DFT results

Within r²SCAN+DMFT at 600 K with a fixed double counting, paramagnetic, ScHf2TiFe4Sn4 in Pm (double counting: fixed, bands: r2scan, kelvin: 600) is found to have a DMFT gap in the paramagnetic phase of 0.0 eV, a largest dynamically screened local magnetic moment along a single axis in the paramagnetic phase (DMFT) of 1.29 μB and a largest single-axis instantaneous local moment from dynamical mean-field theory of 2.11 μB. Within PBEsol+DMFT at 600 K with U = 4 eV, paramagnetic, LiMn2O4 (lithium manganate) in P4332 (u: 4.0, double counting: following, bands: pbesol, kelvin: 600) is found to have a DMFT gap in the paramagnetic phase of 1.9 eV, a largest dynamically screened local magnetic moment along a single axis in the paramagnetic phase (DMFT) of 4.70 μB and a largest single-axis instantaneous local moment from dynamical mean-field theory of 4.72 μB. When LiMn2O4 (Fd-3m) is measured, the band gap is 1.2 eV. Within r²SCAN+DMFT at 600 K, paramagnetic, Ni12AlO26 in R-3 (double counting: following, bands: r2scan, kelvin: 600) is found to have a DMFT gap in the paramagnetic phase of 0.0 eV, a m*/m_band (DMFT) of 1.08, a Sommerfeld parameter γ per f.u. in dynamical mean-field theory (DMFT) of 49.5 mJ/(mol K²), a largest dynamically screened local magnetic moment along a single axis in the paramagnetic phase (DMFT) of 0.02 μB and a largest single-axis instantaneous local moment from dynamical mean-field theory of 1.18 μB. Ni2Pd3 in I4/mmm was studied in PBEsol+DMFT at 600 K with a fixed double counting, paramagnetic, where its DMFT gap in the paramagnetic phase equals 0.0 eV, its m*/m_band (DMFT) equals 2.05, its Sommerfeld parameter γ per f.u. in dynamical mean-field theory (DMFT) equals 66.0 mJ/(mol K²), its largest single-axis instantaneous local moment from dynamical mean-field theory equals 1.08 μB and its largest dynamically screened local magnetic moment along a single axis in the paramagnetic phase (DMFT) equals 0.61 μB. Within r²SCAN+DMFT at 600 K with a fixed double counting, paramagnetic, Mn5Co2Al in Pmn21 (double counting: fixed, kelvin: 600) is found to have a DMFT gap in the paramagnetic phase of 0.0 eV and a largest single-axis instantaneous local moment from dynamical mean-field theory of 3.39 μB. Within r²SCAN+DMFT at 600 K with a fixed double counting, paramagnetic, Mn2FeIrP2 in Pmc21 is found to have a DMFT gap in the paramagnetic phase of 0.0 eV, a largest single-axis instantaneous local moment from dynamical mean-field theory of 3.36 μB and a long-time local moment from DMFT of 3.10 μB. VNiB in P-62m (double counting: fixed, bands: pbesol, kelvin: 600) was studied in PBEsol+DMFT at 600 K with a fixed double counting, paramagnetic, where its DMFT gap in the paramagnetic phase equals 0.0 eV, its m*/m_band (DMFT) equals 1.28, its Sommerfeld parameter γ per f.u. in dynamical mean-field theory (DMFT) equals 3.7 mJ/(mol K²), its largest dynamically screened local magnetic moment along a single axis in the paramagnetic phase (DMFT) equals 0.20 μB and its largest single-axis instantaneous local moment from dynamical mean-field theory equals 1.83 μB. BaRu2O6 in P-31m (double counting: following, kelvin: 600) was studied in r²SCAN+DMFT at 600 K, paramagnetic, where its DMFT gap in the paramagnetic phase equals 0.0 eV, its largest dynamically screened local magnetic moment along a single axis in the paramagnetic phase (DMFT) equals 0.85 μB and its largest single-axis instantaneous local moment from dynamical mean-field theory equals 1.85 μB.